Values from experiment

When CuBr (F-43m, 8 atoms per cell, neutron diffraction) is measured, the cell volume V is 183.7 Å³.
Researchers measured TmH3 (LaF3 type (tysonite), P63/mmc, 8 atoms per cell) and found that its cell volume V is 72.79 Å³.
When Li4GeO4 (Cmcm, 36 atoms per cell, diffraction) is measured, the cell volume V is 345.5 Å³.
When C3H7O2NS (P212121, 56 atoms per cell, 30 K, diffraction) is measured, the cell volume V is 526.4 Å³.